- CuAl2-type Ta₂Ni (I4/mcm, #140), Ti at the Ni position, 1 in 8: r2SCAN lattice parameter along the a axis 6.232 angstrom, lattice parameter c 4.871 angstrom, mean dopant–neighbour distance over the 10 closest atoms 2.674 angstrom, relative change in mean atomic volume 2.019 %
- Zn₂GeO₄ (R3̄, #148): r2SCAN lattice parameter along the a axis 14.273 angstrom, lattice parameter c 9.529 angstrom; vs expt.: a = 14.22, c = 9.48 Å
- elpasolite Cs₂AgInCl₆: optB88-vdW lattice parameter along the a axis 10.507 angstrom; vs expt.: a = 10.481 Å (cubic double perovskite (elpasolite), powder XRD)
- CrFeB8 (Pmn21), at 8 GPa: r2SCAN lattice parameter along the a axis 2.908 angstrom, lattice parameter b 10.62 angstrom, lattice parameter c 4.563 angstrom, crystal density 4.580 g cm⁻³, mean nearest-neighbour (NN) spacing 1.759 angstrom, average of the 12 shortest interatomic distances from the Fe site 2.121 angstrom
- Ba₄PtP (P2/m, #10), +0.5% biaxial strain in the (010) plane: r2SCAN lattice parameter along the a axis 7.924 angstrom, lattice parameter b 4.613 angstrom, lattice parameter c 8.070 angstrom, crystal density 4.365 g cm⁻³, mean nearest-neighbour (NN) spacing 3.139 angstrom, minimum distance from P to its nearest neighbors 3.152 angstrom
- ordered GaP₀.₂₅As₀.₅Sb₀.₂₅ (Pm, #6): r2SCAN lattice parameter along the a axis 7.019 angstrom, lattice parameter b 4.055 angstrom, lattice parameter c 7.027 angstrom
- In₄AlN₂As₃ (Cm, #8), Sn at the In position (next to 4 As), 1 in 12: r2SCAN lattice parameter along the a axis 6.823 angstrom, lattice parameter b 3.939 angstrom, lattice parameter c 16.42 angstrom, mean dopant–neighbour distance over the 4 closest atoms 2.565 angstrom, relative change in mean atomic volume 0.667 %